First-principles data

Q: What does r2SCAN meta-GGA give for Na2LiVS4 [Pmn21]?
A: The E_hull is 33 meV/atom, the atomisation energy per atom is 3.75 eV/atom and the mass density is 2.14 g/cm³.

Q: What does DFT (PBEsol) give for NaBaAgSnTe3S [P1]?
A: The calculated band-gap energy is 0.92 eV.

Q: What does r2SCAN meta-GGA give for the point defect Ru_Hf in La18.18Hf18.18O63.64 glass (at.%) (mean over sites, Fermi level at the valence band's top, against hcp Ru and hcp Hf) (remark: the same calculation in HSE06 failed its lab check; a learned potential made the glass)?
A: The formation energy in charge state +2 is 6.30 eV, the formation energy in charge state +1 is 6.50 eV, the formation energy in charge state 0 is 8.11 eV, the formation energy in charge state -1 is 10.33 eV and the formation energy in charge state -2 is 12.97 eV.

Q: What does HSE06 hybrid DFT give for plumboselite (Pb3O2(SeO3))?
A: The calculated min. direct gap is 3.58 eV, the calculated E_gap with SO coupling is 3.36 eV and the calculated E_g^dir (with SOC) is 3.36 eV.

Task: estimate the r²SCAN+rVV10 and r²SCAN result for Na3Ca3AlSb4 [P63mc].
Answer: stiffness matrix element C11 62.2 GPa, stiffness matrix element C12 23.4 GPa, stiffness matrix element C13 18.9 GPa, stiffness matrix element C33 56.1 GPa and stiffness matrix element C44 15.9 GPa

Task: estimate the r²SCAN+rVV10 result for PdTeIBr [P-1, No. 2].
Answer: EFG tensor eigenvalue V_zz for Br 46.2 ×10²¹ V/m², Br-site field-gradient asymmetry parameter 0.19, Br NQCC (absolute value) 345 MHz and highest nuclear quadrupole resonance frequency of bromine 173 MHz

Task: estimate the CHGNet 0.3.0 (machine-learned potential) result for ordered Mg0.5Cd0.5S [R3m, No. 160] (+0.75% biaxial strain in the (0001) plane).
Answer: average volume per atom 24.9 Å³ per atom

Q: What does G₀W₀@r²SCAN+U give for Ni4CoGeO8 [F-43m, No. 216] (start: r²SCAN+U)?
A: The G0W0(r2SCAN+U) quasiparticle gap is 1.33 eV, the minimum direct quasiparticle gap within a single spin channel (G_0W_0, r²SCAN+U starting point) is 1.56 eV, the conduction-band-edge exchange splitting Δ_ex (G₀W₀/r²SCAN+U) is 2.41 eV and the energy separation between the spin-up and spin-down VBMs in one-shot GW starting from r2SCAN+U is 0.40 eV.

Q: What does r2SCAN meta-GGA give for Y2NiZn5 [Cmcm]?
A: The absorption cross section per particle volume (C_abs/V) for a small sphere immersed in water, 400 to 700 nm is 23 μm²/μm³ and the absorption cross section per particle volume (C_abs/V) for a small sphere immersed in water, 700 to 1350 nm is 3.6 μm²/μm³.

Q: What does r2SCAN meta-GGA give for Ti5B2Te [I4/mcm, No. 140]?
A: The per-atom electron population of the occupied Ti(3d) states is 3.0, the centre of gravity of the occupied Ti 3d states with respect to the Fermi energy is -1.40 eV, the per-atom electron population of the occupied B(2p) states is 2.7, the centre of gravity of the occupied B 2p states with respect to the Fermi energy is -2.68 eV, the per-atom electron population of the occupied Te(5s) states is 1.6 and the centre of gravity of the occupied Te 5s states with respect to the Fermi energy is -13.26 eV.

Task: estimate the r²SCAN+U result for AuCrF6 [R-3, No. 148].
Answer: √⟨u_c²⟩ of Au at 298 K 0.077 Å, rms displacement of Au perpendicular to c at 298 K 0.080 Å, √⟨u_c²⟩ of Cr at 298 K 0.074 Å, rms displacement of Cr perpendicular to c at 298 K 0.080 Å, √⟨u_c²⟩ of F at 298 K 0.119 Å and rms displacement of F perpendicular to c at 298 K 0.107 Å

Q: What does RPA@r²SCAN give for A15 V3Sn?
A: The heat of formation is -0.18 eV/atom.
Measurements on V3Sn (Pm-3n) find a formation enthalpy of -66.9 kJ/mol, or -0.173 eV/atom (cubic, 298 K).

Task: estimate the DFT-LDA result for ordered Al0.25Ga0.75N [Amm2, No. 38] (on the lattice of AlIn3N4).
Answer: calculated band-gap energy 0.84 eV
When Al0.25Ga0.75N (alloy, P63mc) is measured, the band gap is 3.95 eV (film, 106 nm, 300 K, spectroscopic ellipsometry).

Q: What does r2SCAN meta-GGA give for Cu2Al2TeSe3 [C2, No. 5] (at 300 K)?
A: The κ_L along a in a single 100 nm grain is 2.5 W/mK, the phonon thermal conductivity in the b direction inside one 100 nm grain is 2.4 W/mK and the intragrain lattice thermal conductivity along c for a grain size of 100 nm is 2.4 W/mK.

Task: estimate the HSE06 hybrid DFT result for Zr2MnCu [P4/mmm] (remark: doubtful: it includes the strain energy of another functional's geometry).
Answer: heat of formation 0.23 eV/atom

Task: estimate the HSE06 hybrid DFT result for RbAgMg2F6 [P4/mmm, No. 123].
Answer: calculated band-gap energy 5.36 eV

Q: What does r²SCAN+U, at 0 K, by one route give for BiFeO3 (bismuth ferrite) [Cm, No. 8]?
A: The spontaneous polarization is 150.8 μC/cm².
Experimentally, BiFeO3 (distorted perovskite, R3c) has a spontaneous polarisation of 100 μC/cm² (approximate).

Q: What does OFR2 give for PtIr2Cu [P4/mmm, No. 123]?
A: The calculated band-gap energy is 0.00 eV.

Q: What does r2SCAN meta-GGA give for CaAlSiO4(OH) [P212121, No. 19]?
A: The Ca rms displacement from equilibrium along a, ⟨u_a²⟩^(1/2), at 298 K is 0.078 Å, the b-axis RMS displacement of Ca at 298 K is 0.073 Å, the √⟨u_c²⟩ of Ca at 298 K is 0.062 Å, the Al rms displacement from equilibrium along a, ⟨u_a²⟩^(1/2), at 298 K is 0.057 Å, the b-axis RMS displacement of Al at 298 K is 0.068 Å and the √⟨u_c²⟩ of Al at 298 K is 0.061 Å.

Task: estimate the WC result for Zn2OS [I-42d, No. 122] (remark: doubtful: it includes the strain energy of another functional's geometry).
Answer: heat of formation -1.09 eV/atom

Task: estimate the r2SCAN meta-GGA result for the 189Os Mössbauer spectrum of CrPaOsO6 [P-31c].
Answer: isomer shift δ at the Os site referred to the iridium-189 source 1.13 mm/s

Task: estimate the r²SCAN+rVV10 result for Hf20TlC16Sb8 [P-3m1, No. 164].
Answer: magnetization M 0.00 μB per atom

Task: estimate the r2SCAN meta-GGA result for rhombohedral aluminum fluoride.
Answer: wavenumber shift per unit pressure of the highest-lying mode -0.4 cm-1/GPa, γ_i of the highest-frequency mode -0.02, lowest mode Grüneisen parameter γ_i, excluding modes below 50 cm-1 -0.02 and B 38 GPa
In the lab, AlF3 (R-3c) shows a bulk modulus of 53.06 GPa (powder, 295 K, diamond-anvil X-ray diffraction).

Q: What does r²SCAN+rVV10 give for ScHfIrPtSb2 [P3m1, No. 156]?
A: The magnetization M is 0.00 μB per atom.

Task: estimate the r²SCAN with HSE06 band edges result for the point defect V_S in B2CS [I-42d, No. 122] (remark: further charges may be stable).
Answer: 300 K emission peak width (FWHM) for capture of a CBM electron by the +1 charge state 0.32 eV

Q: What does r²SCAN+rVV10 give for C21H15FO2S [P21, No. 4]?
A: The EFG tensor eigenvalue V_zz for S is -19.8 ×10²¹ V/m², the S-site field-gradient asymmetry parameter is 0.20, the S NQCC (absolute value) is 33.2 MHz, the highest nuclear quadrupole resonance frequency of sulfur is 16.7 MHz, the EFG tensor eigenvalue V_zz for F is 27.0 ×10²¹ V/m² and the F-site field-gradient asymmetry parameter is 0.19.

Task: estimate the r²SCAN+rVV10 result for CsK2Pt3P2 [R-3m, No. 166].
Answer: Bader volume averaged over Cs sites 33.6 Å3, Bader volume averaged over K sites 18.7 Å3, Bader volume averaged over Pt sites 23.0 Å3 and Bader volume averaged over P sites 25.8 Å3

Q: What does r2SCAN meta-GGA give for EuPt4B [P6/mmm]?
A: The Eu-5d N(E_F) per eV per Eu atom is 0.13, the Eu-4f N(E_F) per eV per Eu atom is 3.31, the Pt-5d N(E_F) per eV per Pt atom is 0.48 and the B-2p N(E_F) per eV per B atom is 0.16.

Task: estimate the r2SCAN meta-GGA result for the interface between Cr and InP(001).
Answer: specific interfacial energy 0.91 J m-2

Task: estimate the r²SCAN+U shifted to the HSE06 gap result for LiMnPaO5 [C2/c].
Answer: direct absorption onset at α = 1 μm⁻¹ 3.64 eV, calculated absorption edge offset above E_g 0.36 eV, direct absorption onset at α = 10 μm⁻¹ 4.01 eV, 589 nm absorption coefficient due to k-conserving transitions 0.00 per μm and ideal solar cell efficiency η (thickness L = 0.5 μm, direct absorption) 0.8 %

Q: What does r2SCAN meta-GGA give for CaZnAs2 [P4/nmm, No. 129]?
A: The Bader volume averaged over Ca sites is 14.0 Å3, the Bader volume averaged over Zn sites is 13.8 Å3 and the Bader volume averaged over As sites is 27.9 Å3.

Q: What does r²SCAN+U give for CeNiV2O8 [P-3m1, No. 164]?
A: The per-atom electron population of the occupied Ce(5d) states is 1.3, the centroid of the occupied Ce 5d PDOS (E_VBM = 0) is -3.47 eV, the per-atom electron population of the occupied Ce(4f) states is 0.8, the centroid of the occupied Ce 4f PDOS (E_VBM = 0) is -1.93 eV, the per-atom electron population of the occupied Ni(3d) states is 8.2 and the centroid of the occupied Ni 3d PDOS (E_VBM = 0) is -2.74 eV.